DFT results

wurtzite AlN
functional: PBEsol
hole mass (harmonic mean over directions): 0.679 m_e
shear modulus (Hill average): 119.8 GPa
Young's modulus (Hill average): 300.1 GPa
elastic constant C11: 381.4 GPa
elastic constant C12: 137.6 GPa
elastic constant C13: 107.4 GPa
experimental value: shear modulus = 130 GPa (polycrystal, ultrasonic), Young's modulus = 320 GPa (ceramic, 170 W/m/K grade substrate), C11 = 410 GPa (wurtzite, 300 K), C12 = 148.5 GPa (single crystal, 300 K), C13 = 100 GPa (wurtzite, 300 K)